Calculated properties

VRuFePt (Pmmm); MACE-MPA-0 (machine-learned potential); G$_{VRH}$: 114.3 GPa; Young's modulus (Voigt–Reuss–Hill average): 293.0 GPa; Poisson's ratio ν$_H$ in the Hill approximation: 0.282; longitudinal sound velocity v$_l$ (polycrystalline): 5.509 km/s; transverse acoustic velocity v$_T$ in polycrystalline form: 3.035 km/s; θ$_D$ from the mean sound velocity: 423.1 K
CdSr$_4$O$_5$ (C2/m); PET-MAD-S 1.6 (machine-learned potential); G$_{VRH}$: 50.21 GPa; Young's modulus (Voigt–Reuss–Hill average): 128.0 GPa; Poisson's ratio ν$_H$ in the Hill approximation: 0.274; longitudinal sound velocity v$_l$ (polycrystalline): 5.397 km/s; transverse acoustic velocity v$_T$ in polycrystalline form: 3.010 km/s; θ$_D$ from the mean sound velocity: 393.8 K
MnFe$_7$ (I4/mmm); DFT-r2SCAN (remark: doubtful); G$_{VRH}$: 73.16 GPa; Young's modulus (Voigt–Reuss–Hill average): 190.1 GPa; single-crystal elastic constant C11: 276.5 GPa; single-crystal elastic constant C12: 55.73 GPa; single-crystal elastic constant C13: 135.7 GPa; single-crystal elastic constant C33: 213.4 GPa
TlMgScCl$_6$ (P312); vdW-DF2; G$_{VRH}$: 8.56 GPa; Young's modulus (Voigt–Reuss–Hill average): 22.55 GPa; single-crystal elastic constant C11: 46.15 GPa; single-crystal elastic constant C12: 21.90 GPa; single-crystal elastic constant C13: 15.79 GPa
Hf$_2$NiSi$_2$ (Immm); SevenNet-0 (machine-learned potential); G$_{VRH}$: 57.95 GPa; Young's modulus (Voigt–Reuss–Hill average): 155.7 GPa; Poisson's ratio ν$_H$ in the Hill approximation: 0.343; longitudinal sound velocity v$_l$ (polycrystalline): 4.922 km/s; transverse acoustic velocity v$_T$ in polycrystalline form: 2.406 km/s; θ$_D$ from the mean sound velocity: 321.7 K
ordered NbW$_{0.5}$Mo$_{0.5}$ (P4/mmm); PET-OMat-S (machine-learned potential); G$_{VRH}$: 56.46 GPa; Young's modulus (Voigt–Reuss–Hill average): 156.0 GPa; single-crystal elastic constant C11: 336.6 GPa; single-crystal elastic constant C12: 160.6 GPa; single-crystal elastic constant C13: 160.9 GPa; single-crystal elastic constant C33: 338.4 GPa
Al$_8$NP$_7$ (P$\bar{4}$m2); PET-OMat-S (machine-learned potential); G$_{VRH}$: 48.52 GPa; Young's modulus (Voigt–Reuss–Hill average): 123.0 GPa; single-crystal elastic constant C11: 165.2 GPa; single-crystal elastic constant C12: 34.95 GPa; single-crystal elastic constant C13: 66.51 GPa; single-crystal elastic constant C33: 128.8 GPa
BaRhSiO$_6$ (P312); SevenNet-l3i5 (machine-learned potential); G$_{VRH}$: 34.85 GPa; Young's modulus (Voigt–Reuss–Hill average): 93.58 GPa; single-crystal elastic constant C11: 177.3 GPa; single-crystal elastic constant C12: 101.4 GPa; single-crystal elastic constant C13: 62.17 GPa; single-crystal elastic constant C33: 119.7 GPa
ordered ZnSnAs$_{1.5}$Sb$_{0.5}$ (C2); SG4; G$_{VRH}$: 28.12 GPa; Young's modulus (Voigt–Reuss–Hill average): 72.58 GPa; Poisson's ratio ν$_H$ in the Hill approximation: 0.290; longitudinal sound velocity v$_l$ (polycrystalline): 4.112 km/s; transverse acoustic velocity v$_T$ in polycrystalline form: 2.235 km/s; θ$_D$ from the mean sound velocity: 249.5 K
monoclinic Nb$_6$C$_5$; SevenNet-l3i5 (machine-learned potential); G$_{VRH}$: 124.8 GPa; Young's modulus (Voigt–Reuss–Hill average): 317.7 GPa; Poisson's ratio ν$_H$ in the Hill approximation: 0.273; longitudinal sound velocity v$_l$ (polycrystalline): 7.298 km/s; transverse acoustic velocity v$_T$ in polycrystalline form: 4.079 km/s; θ$_D$ from the mean sound velocity: 583.6 K
La$_2$S$_3$ (R$\bar{3}$c); DFT-HSE06; G$_{VRH}$: 20.00 GPa; Young's modulus (Voigt–Reuss–Hill average): 54.00 GPa; single-crystal elastic constant C11: 99.07 GPa; single-crystal elastic constant C12: 61.28 GPa; single-crystal elastic constant C13: 43.27 GPa; single-crystal elastic constant C33: 67.28 GPa
Zr4AlGe (I422); PET-OMAD-S (machine-learned potential); G$_{VRH}$: 51.65 GPa; Young's modulus (Voigt–Reuss–Hill average): 131.6 GPa; single-crystal elastic constant C11: 154.0 GPa; single-crystal elastic constant C12: 61.97 GPa; single-crystal elastic constant C13: 74.40 GPa; single-crystal elastic constant C33: 144.9 GPa
LaRhH6 (R-3m); MACE-MPA-0 (machine-learned potential); G$_{VRH}$: 34.85 GPa; Young's modulus (Voigt–Reuss–Hill average): 89.52 GPa; single-crystal elastic constant C11: 136.1 GPa; single-crystal elastic constant C12: 43.19 GPa; single-crystal elastic constant C13: 37.94 GPa; single-crystal elastic constant C33: 114.6 GPa
TaTi$_3$V$_6$Cu$_2$ (R3m); PET-OMAD-S (machine-learned potential); G$_{VRH}$: 58.47 GPa; Young's modulus (Voigt–Reuss–Hill average): 155.7 GPa; Γ-point frequency of the computational cell's topmost phonon branch: 354.6 cm^-1; E$_{mix}$ (ref. Ti$_2$V$_3$Cu and Ta$_2$V$_3$Cu, both R$\bar{3}$m): 1.683 meV atom⁻¹; Poisson's ratio ν$_H$ in the Hill approximation: 0.331; longitudinal sound velocity v$_l$ (polycrystalline): 5.567 km/s
ordered Mg$_{0.25}$Hg$_{0.75}$Te (P$\bar{4}$m2); DFT-PBEsol; G$_{VRH}$: 12.93 GPa; Young's modulus (Voigt–Reuss–Hill average): 35.03 GPa; single-crystal elastic constant C11: 62.21 GPa; single-crystal elastic constant C12: 24.28 GPa; single-crystal elastic constant C13: 34.78 GPa; single-crystal elastic constant C33: 49.08 GPa
Sr$_4$ZnAl (P4/mmm); PET-OMat-S (machine-learned potential); G$_{VRH}$: 12.41 GPa; Young's modulus (Voigt–Reuss–Hill average): 30.24 GPa; single-crystal elastic constant C11: 37.23 GPa; single-crystal elastic constant C12: 11.26 GPa; single-crystal elastic constant C13: 10.22 GPa; single-crystal elastic constant C33: 25.99 GPa
In4GaScN6 (P3); GFN1-xTB (tight binding); G$_{VRH}$: 26.61 GPa; Young's modulus (Voigt–Reuss–Hill average): 71.55 GPa; single-crystal elastic constant C11: 124.5 GPa; single-crystal elastic constant C12: 66.45 GPa; single-crystal elastic constant C13: 42.67 GPa; single-crystal elastic constant C33: 137.8 GPa
HfO$_2$ (Fm$\bar{3}$m), constrained to the NpO$_2$ lattice; DFT-PBEsol; G$_{VRH}$: 65.86 GPa; Young's modulus (Voigt–Reuss–Hill average): 166.4 GPa; single-crystal elastic constant C11: 373.6 GPa; single-crystal elastic constant C12: -11.00 GPa; single-crystal elastic constant C44: 25.72 GPa [measured: unstrained HfO2 (P21/c): shear modulus 109.2 GPa (powder, sonic resonance at room temperature); unstrained HfO2 (monoclinic, P21/c): Young's modulus 240 GPa (298 K)]
RuAuZn$_2$ (P4/mmm); MACE-MPA-0 (machine-learned potential); G$_{VRH}$: 57.91 GPa; Young's modulus (Voigt–Reuss–Hill average): 153.0 GPa; single-crystal elastic constant C11: 214.9 GPa; single-crystal elastic constant C12: 109.5 GPa; single-crystal elastic constant C13: 123.2 GPa; single-crystal elastic constant C33: 154.8 GPa
KIrS$_2$ (P$\bar{3}$m1); PET-MAD-S 1.6 (machine-learned potential); G$_{VRH}$: 34.44 GPa; Young's modulus (Voigt–Reuss–Hill average): 88.56 GPa; single-crystal elastic constant C11: 135.1 GPa; single-crystal elastic constant C12: 48.30 GPa; single-crystal elastic constant C13: 39.96 GPa; single-crystal elastic constant C33: 101.0 GPa
ordered HgS$_{0.4}$Se$_{0.2}$Te$_{0.4}$ (I$\bar{4}$m2); DFT-PBEsol; G$_{VRH}$: 13.77 GPa; Young's modulus (Voigt–Reuss–Hill average): 37.84 GPa; single-crystal elastic constant C11: 76.30 GPa; single-crystal elastic constant C12: 31.33 GPa; single-crystal elastic constant C13: 44.34 GPa; single-crystal elastic constant C33: 58.08 GPa
Hf$_3$C$_2$N (P$\bar{3}$m1); PET-OMat-S (machine-learned potential); G$_{VRH}$: 176.1 GPa; Young's modulus (Voigt–Reuss–Hill average): 425.2 GPa; single-crystal elastic constant C11: 478.2 GPa; single-crystal elastic constant C12: 124.5 GPa; single-crystal elastic constant C13: 128.4 GPa; single-crystal elastic constant C33: 461.4 GPa
TiMoAgAl (Pmmm); SevenNet-0 (machine-learned potential) (remark: doubtful: it relaxed to a cell whose proportions differ from the given one's by over 8%); G$_{VRH}$: 32.34 GPa; Young's modulus (Voigt–Reuss–Hill average): 89.50 GPa; Poisson's ratio ν$_H$ in the Hill approximation: 0.384; longitudinal sound velocity v$_l$ (polycrystalline): 4.827 km/s; transverse acoustic velocity v$_T$ in polycrystalline form: 2.098 km/s; θ$_D$ from the mean sound velocity: 281.5 K
CsH$_2$SI (Pmma); DFT-PBEsol; G$_{VRH}$: 3.09 GPa; Young's modulus (Voigt–Reuss–Hill average): 7.96 GPa; Poisson's ratio ν$_H$ in the Hill approximation: 0.287; longitudinal sound velocity v$_l$ (polycrystalline): 1.863 km/s; transverse acoustic velocity v$_T$ in polycrystalline form: 1.019 km/s
ordered Ir$_2$Mg$_{0.5}$Zn$_{0.5}$Hf (I4/mmm); PET-MAD-S 1.6 (machine-learned potential); G$_{VRH}$: 71.46 GPa; Young's modulus (Voigt–Reuss–Hill average): 190.8 GPa; single-crystal elastic constant C11: 296.3 GPa; single-crystal elastic constant C12: 79.11 GPa; single-crystal elastic constant C13: 190.0 GPa; single-crystal elastic constant C33: 263.1 GPa
Ga$_2$InP$_2$As (Pmm2); PET-MAD-S 1.6 (machine-learned potential); G$_{VRH}$: 39.49 GPa; Young's modulus (Voigt–Reuss–Hill average): 99.31 GPa; Poisson's ratio ν$_H$ in the Hill approximation: 0.257; Vickers hardness (empirical model): 5.963 GPa; longitudinal sound velocity v$_l$ (polycrystalline): 5.050 km/s; transverse acoustic velocity v$_T$ in polycrystalline form: 2.887 km/s
Ta$_3$CuAu$_2$Zn$_6$ (Cmmm); PET-OMat-S (machine-learned potential); G$_{VRH}$: 45.53 GPa; Young's modulus (Voigt–Reuss–Hill average): 122.3 GPa; Poisson's ratio ν$_H$ in the Hill approximation: 0.343; longitudinal sound velocity v$_l$ (polycrystalline): 3.938 km/s; transverse acoustic velocity v$_T$ in polycrystalline form: 1.926 km/s; θ$_D$ from the mean sound velocity: 257.2 K
InGaAl₅P₇ (R3m); PET-OMat-S (machine-learned potential); G$_{VRH}$: 44.62 GPa; Young's modulus (Voigt–Reuss–Hill average): 112.3 GPa; single-crystal elastic constant C11: 144.3 GPa; single-crystal elastic constant C12: 48.20 GPa; single-crystal elastic constant C13: 39.18 GPa; single-crystal elastic constant C33: 157.3 GPa
SrSc$_2$FeO$_6$ (R$\bar{3}$); CHGNet 0.3.0 (machine-learned potential); G$_{VRH}$: 45.04 GPa; Young's modulus (Voigt–Reuss–Hill average): 116.8 GPa; single-crystal elastic constant C11: 210.7 GPa; single-crystal elastic constant C12: 79.10 GPa; single-crystal elastic constant C13: 43.79 GPa; single-crystal elastic constant C33: 137.6 GPa
ScGaCl$_6$ (C2); PET-MAD-S 1.6+D3(BJ) (machine-learned potential); G$_{VRH}$: 9.78 GPa; Young's modulus (Voigt–Reuss–Hill average): 24.84 GPa; Poisson's ratio ν$_H$ in the Hill approximation: 0.270
tetragonal BaZrS$_3$; DFT-PBEsol; G$_{VRH}$: 35.33 GPa; Young's modulus (Voigt–Reuss–Hill average): 91.74 GPa; single-crystal elastic constant C11: 112.7 GPa; single-crystal elastic constant C12: 46.39 GPa; single-crystal elastic constant C13: 53.29 GPa [measured: BaZrS3 (Pnma): Young's modulus 84.2 GPa (single crystal, nanoindentation)]
ZrP$_2$O$_6$Cl$_2$ (P$\bar{3}$m1); r²SCAN+D3(BJ); G$_{VRH}$: 36.53 GPa; Young's modulus (Voigt–Reuss–Hill average): 88.11 GPa; single-crystal elastic constant C11: 158.9 GPa; single-crystal elastic constant C12: 56.19 GPa; single-crystal elastic constant C13: 23.43 GPa